Compound	Space group	Case	Functional	Remark	Result	experiment
orthorhombic Sr<sub>3</sub>Zn<sub>4</sub>	#63	-	r²SCAN	-	electrons per atom (filled shells, Zn 3d) 10; band centre from the Fermi level (filled shells, Zn 3d) -7.29 eV	-
orthorhombic GaO<sub>6</sub>Y<sub>3</sub>	#36	-	r²SCAN	-	electrons per atom (filled shells, Y 4d) 1.2; band centre from the valence band top (filled shells, Y 4d) -2.24 eV; electrons per atom (filled shells, Ga 4s) 0.5; band centre from the valence band top (filled shells, Ga 4s) -5.12 eV; electrons per atom (filled shells, Ga 4p) 0.8; band centre from the valence band top (filled shells, Ga 4p) -3.02 eV	-
interface between Cu(111) and Ca-terminated orthorhombic perovskite-type CaZrO<sub>3</sub>(010)	-	-	r2SCAN+rVV10	-	spacing 2.32 Å	-
cubic IrPtV<sub>6</sub>	#200	-	r²SCAN	-	calculated band gap with spin-orbit coupling 0.00 eV	-
YbBeF4	P21/c	-	r2SCAN + spin-orbit coupling	-	valence spin splitting 0.00 meV; valence spin splitting coefficient α 0.00 eV Å; conduction spin splitting 0.00 meV; conduction spin splitting coefficient α 0.00 eV Å	-
CsCoPuSe3	Cmcm	-	HSE	-	calculated least direct gap 1.42 eV	-
triclinic Li<sub>2</sub>O<sub>4</sub>Rb<sub>2</sub>Si	#2	v<sub>Si</sub>	r2SCAN with HSE06 band edges	further charges may be stable	unpaired electrons (charge +2) 0.00; unpaired electrons (charge +1) 1; unpaired electrons (charge 0) 0.00; unpaired electrons (charge -1) 1; unpaired electrons (charge -2) 0.00; unpaired electrons (charge -3) 1	-
SrW<sub>0.35</sub>Mo<sub>0.65</sub>O<sub>4</sub>	#88	disordered solid solution	HSE	-	calculated band gap with spin-orbit coupling 5.32 eV; calculated gap bowing 0.86 eV	-
cubic IrRhVZn	#216	-	r²SCAN	-	reflectance (450 nm) 61 %; reflectance (550 nm) 56 %; reflectance (633 nm) 58 %; reflectance (650 nm) 58 %	-
tetragonal CoNNi<sub>2</sub>Pt	#123	-	r2SCAN + spin-orbit coupling	-	orbital moments (spins along a, N) 0.004 μB	-
P-6c2 BaTiSi3O9(11-20) on Ibam SiS2(100)	-	-	r2SCAN+rVV10	-	work of separation 0.34 J/m²; shortest distance across 2.94 Å; interface dipole 1.15 eV	-
gamma-Ag<sub>3</sub>IS	-	-	HSE	-	electronic permittivity 6.73; refractive index 2.59; birefringence 0.003; reflectance below the gap 0.197; electronic polarisability 18.5 Å³ per formula unit	-
Fm-3m NbN(100) on R-3m RbLaS2(10-14)	-	-	r2SCAN+rVV10	-	shortest distance across 2.71 Å; interface dipole 0.40 eV	-
HfAg2Zn3	P4/mmm	-	r²SCAN	-	reflectance (450 nm) 44 %; reflectance (550 nm) 64 %; reflectance (633 nm) 75 %; reflectance (650 nm) 76 %	-
triclinic C<sub>8</sub>H<sub>7</sub>Br<sub>3</sub>N<sub>2</sub>O<sub>3</sub>	#2	-	r2SCAN+rVV10	-	volume 12.8 Å³ per atom	volume = 13.27 Å³/atom (273 K, diffraction)
tetragonal Ir<sub>3</sub>MgSi<sub>4</sub>Y<sub>2</sub>	#115	-	r²SCAN	-	calculated band gap with spin-orbit coupling 0.00 eV	-